Calculated properties

| compound | space group | system | theory | remark | result | experimental value |
|---|---|---|---|---|---|---|
| orthorhombic Sr$_2$Bi$_2$Se$_5$ | Pnma | - | r2SCAN+rVV10 | - | K$_0$ 39 GPa | - |
| monoclinic Sr$_2$YMoO$_6$ | C2/m | - | r2SCAN+U | - | electron DOS mass m$_{de}$ 2.3 mₑ; N$_c$ at 300 K 8.9e+19 cm⁻³; ΔE to next CB (same spin) 0.14 eV; effective mass of a hole (m*$_h$) 6.8 mₑ; m$_h$* (DOS) 11 mₑ; effective density of states for holes at T = 300 K 9.2e+20 cm⁻³ | - |
| rhombohedral MgZnO$_2$ | R3m | -1% biaxial strain in the (0001) plane | PBEsol | - | cell parameter a 3.196 Å; c-axis length 31.73 Å; ρ 4.318 g/cm^3; ⟨d$_{NN}$⟩ 1.963 Å; minimum first-shell distance around Zn 1.964 Å; longest Zn bond length in the first coordination shell 1.972 Å | - |
| cubic Zn$_2$Ti$_3$O$_8$ | - | Ti 2p level, reference: titanium, in space group 194 | r²SCAN | - | binding energy relative to the valence band maximum 455.12 eV; binding energy shift ΔE$_B$ 1.32 eV; initial-state contribution to the binding energy shift -0.53 eV; screening correction to the initial-state core-level shift 1.85 eV | - |
| Sc3Os4In | Im-3m | - | Meep, on r2SCAN | - | WGP extinction ratio at 365 nm 43.5 dB; wire-grid polarizer transmittance at 365 nm 62 % | - |
| orthorhombic MoRhSi | Pnma | - | r²SCAN | - | K$_0$ 249 GPa | - |
| rhombohedral Sr$_2$La$_3$CoFe$_4$O$_{15}$ | R3m | - | r2SCAN+U | - | V/N 11.6 Å³/atom | - |
| Rb3EuSb2O6 | P-3m1 | - | r²SCAN | - | magnetization 0.28 T | - |
| triclinic Ta$_3$NbSn$_2$Se$_{12}$ | P1 | - | PBEsol | - | enthalpy of formation -0.52 eV per atom | - |
| CePI | C2/m | - | r2SCAN+rVV10 shifted to the HSE06 gap | - | refractive index at 589 nm normal to the ab plane 2.61; n (λ = 589 nm, E at 13° to b) 3.54; real part of the refractive index at 589 nm with the electric field 13° off the a axis 3.67 | - |
| SnBiO2Cl | I4mm | - | rev-vdW-DF2 | - | Hill-averaged shear modulus G$_H$ 26.91 GPa; E$_{Hill}$ 67.74 GPa; C11 113.0 GPa; C12 72.55 GPa; C13 26.10 GPa | - |
| trigonal BaCu$_2$SnS$_4$(0001) slab | P3$_1$21 | terminated by half a layer of Ba over S, from the bulk band edges | r²SCAN | - | CBM depth below vacuum 2.71 eV | BaCu2SnS4 (P3121): surface electron affinity 3.28 eV (film, UPS and inverse photoemission) |
| Janus SnSeS | P3m1 | - | r2SCAN+rVV10 | - | E$_{exfol}$ 16.8 meV/Å^2 | - |
| Na2Ca2(CO3)3 | Amm2 | - | r²SCAN | - | average phonon frequency of the Na atoms 197 1/cm; average phonon frequency of the Ca atoms 212 1/cm; average phonon frequency of the C atoms 1013 1/cm; average phonon frequency of the O atoms 497 1/cm | - |
| Na3H2F | I4/mmm | - | r²SCAN | - | lowest q = 0 optical phonon frequency ν$_{opt}$ (minus sign if imaginary) 130.7 1/cm | - |
| ZnTe | F-43m | interstitial Mo, in the growth that favours it most | r2SCAN+rVV10 with HSE06 band edges | - | formation energy at the VBM for charge state +3 2.03 eV; formation energy at the VBM for charge state +2 2.18 eV; formation energy at the VBM for charge state +1 2.87 eV; formation energy at the VBM for charge state 0 4.16 eV; formation energy at the VBM for charge state -1 6.75 eV; formation energy at the VBM for charge state -2 9.38 eV | - |
| rhombohedral Hf$_2$InN | R$\bar{3}$m | - | MACE-MPA-0 (machine-learned potential) | without LO-TO splitting | ω$_{max}$(Γ) 353 1/cm | - |
| orthorhombic Y$_4$PTe$_3$ | Cmmm | - | r2SCAN+rVV10 | - | worst-axis resistivity scaling figure of merit ρ$_0$ × λ 41.1 ×10⁻¹⁶ Ω m² | - |
| Ba2Pt4Ga3Sn | P-4m2 | - | r²SCAN | - | reflectivity at 450 nm 44 %; reflectivity at 550 nm 66 %; reflectivity at 633 nm 67 %; reflectivity at 650 nm 67 % | - |
| tetragonal La$_2$MgIr$_4$P$_3$ | P$\bar{4}$m2 | - | r²SCAN | - | real relative permittivity (n² − k²) at 633 nm 11; Im(ε) at 633 nm 15 | - |
| tetragonal PrRhGe$_3$ | I4mm | - | r²SCAN | - | bare intraband plasma frequency ħω_p 4.14 eV; smallest principal Drude plasma energy ħω_p 4.04 eV; lowest-energy plasmon 15.83 eV; plasmonic quality factor −ε$_1$/ε$_2$ at 633 nm 0.08; solar energy absorption of an opaque layer 43 %; T$_{lum}$ (film thickness 10 nm) 21 % | - |
| tetragonal NiPdCu$_4$Zn$_6$ | I4/mmm | - | HSE06 | doubtful: it includes the strain energy of another functional's geometry | mixing enthalpy with respect to P4/mmm NiCu$_2$Zn$_3$ and P4/mmm PdCu$_2$Zn$_3$ 6.908 meV/atom | - |
| monoclinic SnV$_2$O$_6$ | C2/m | - | r2SCAN+U | - | enthalpy of formation -2.25 eV per atom | - |
| CdPtGeO5 | C2/c | interstitial O | r2SCAN with HSE06 band edges | further charges may be stable | E$_c$ − ε(0/2−) 2.01 eV | - |